Simulation summary

1. Ti10SiO22 (C2): r²SCANh, of the electrons alone, at long wavelengths refractive index 2.284, birefringence 0.140
2. ReO3-type ScF₃: PBE+D3 (remark: of the electrons alone, at long wavelengths) refractive index 1.49, birefringence 0.000 [lab value: refractive index 1.4 (single crystal, refractometry at 589 nm)]
3. tetragonal CdP₂: revPBE+D3 (remark: of the electrons alone, at long wavelengths) refractive index 3.11, birefringence 0.0802 [lab value: refractive index 3.281 (single crystal, at 632.8 nm, along c, 293 K)]
4. NaSi₂N₃ (Cmc2₁): HSE06, of the electrons alone, at long wavelengths refractive index 1.957, birefringence 0.066